{"formula": "tetragonal Al1 Pt6 Rh1", "sg": "P4/mmm", "xc": "DFT-r2SCAN", "volume per atom [A^3/atom]": 14.9}
{"formula": "triclinic Au8 Hf1 Sc1 Zn2", "sg": "P-1", "xc": "r2SCAN+SOC", "volume per atom [A^3/atom]": 17.3}
{"formula": "trigonal As2 Bi1 Lu3", "sg": "P-3m1", "xc": "DFT-PBEsol", "volume per atom [A^3/atom]": 24.1}
{"formula": "tetragonal Se3 Sn1", "sg": "P4/nmm", "xc": "DFT-r2SCAN", "remark": "doubtful: it relaxed to a cell whose proportions differ from the given one's by over 8%", "volume per atom [A^3/atom]": 26.3}
{"formula": "tetragonal Bi1 Ce2 Te1", "sg": "P4/mmm", "xc": "r2SCAN+rVV10", "volume per atom [A^3/atom]": 34.2}
{"formula": "KNaTlCl3", "sg": "P21/m", "xc": "r2SCAN+rVV10", "volume per atom [A^3/atom]": 31.7}
{"formula": "rhombohedral Ir1 Pd3 Y2", "sg": "R-3m", "case": "at 12 GPa", "xc": "r2SCAN+SOC", "volume per atom [A^3/atom]": 17.2}
{"formula": "rhombohedral B6 Ru12 Y1", "sg": "R-3m", "xc": "LDA+SOC", "volume per atom [A^3/atom]": 11.9}
{"formula": "tetragonal Co1 Ni6 Rh1", "sg": "P4/mmm", "xc": "DFT-r2SCAN", "volume per atom [A^3/atom]": 11.1}
{"formula": "VFe2C", "sg": "Pna21", "case": "-2.25% uniaxial strain along [100]", "xc": "SevenNet-0 (machine-learned potential)", "volume per atom [A^3/atom]": 9.9}
{"formula": "LiSr2AlSi2", "sg": "Ibam", "xc": "DFT-r2SCAN", "volume per atom [A^3/atom]": 23.9}
{"formula": "hexagonal In2 Ni3 Sn1", "sg": "P6/mmm", "xc": "r2SCAN+SOC", "volume per atom [A^3/atom]": 17.0}
{"formula": "half-Heusler HfCoSb", "xc": "revPBE+D3", "volume per atom [A^3/atom]": 17.9}
{"formula": "monoclinic ordered Ba0.5Sr0.5SnSe2", "sg": "P2/m", "xc": "OFR2", "volume per atom [A^3/atom]": 29.8}
{"formula": "tetragonal Ga1 Pt4 Si3 Sr2", "sg": "P-4m2", "xc": "DFT-r2SCAN", "volume per atom [A^3/atom]": 18.6}
{"formula": "rhombohedral Fe1 Sc1", "sg": "R-3m", "xc": "DFT-r2SCAN", "volume per atom [A^3/atom]": 17.0}
{"formula": "trigonal Ac3 Fe2 Li1 O9", "sg": "P-3m1", "xc": "r2SCAN+U", "volume per atom [A^3/atom]": 12.1}
{"formula": "cubic As1 Cu3 S4", "sg": "P-43m", "case": "+2% uniaxial strain along [110]", "xc": "OFR2", "volume per atom [A^3/atom]": 18.1, "measured": "unstrained As1 Cu3 S4 (Pmn21): volume 18.46 Å³/atom (diffraction)"}
{"formula": "trigonal C3 Mo1 N3 Ti5", "sg": "P3m1", "xc": "r2SCAN+SOC", "volume per atom [A^3/atom]": 9.9}
{"formula": "rhombohedral Ga3 Mg2 Ru1", "sg": "R-3m", "case": "-3% biaxial strain in the (0001) plane", "xc": "DFT-PBEsol", "volume per atom [A^3/atom]": 15.6}
{"formula": "diamond-cubic Ge", "sg": "Fd-3m", "xc": "DFT-HSE06", "volume per atom [A^3/atom]": 23.0, "measured": "volume 22.64 Å³/atom (298 K, diffraction)"}
{"formula": "monoclinic LuV31C31H", "sg": "Cm", "xc": "DFT-r2SCAN", "volume per atom [A^3/atom]": 9.0}
{"formula": "monoclinic Ba1 O4 Ru1", "sg": "P2_1/c", "xc": "DFT-r2SCAN", "volume per atom [A^3/atom]": 17.2}
{"formula": "orthorhombic Hf4 N8 Sn1 Zr1", "sg": "Amm2", "case": "+2.4% uniaxial strain along [010]", "xc": "SevenNet-l3i5 (machine-learned potential)", "volume per atom [A^3/atom]": 12.4}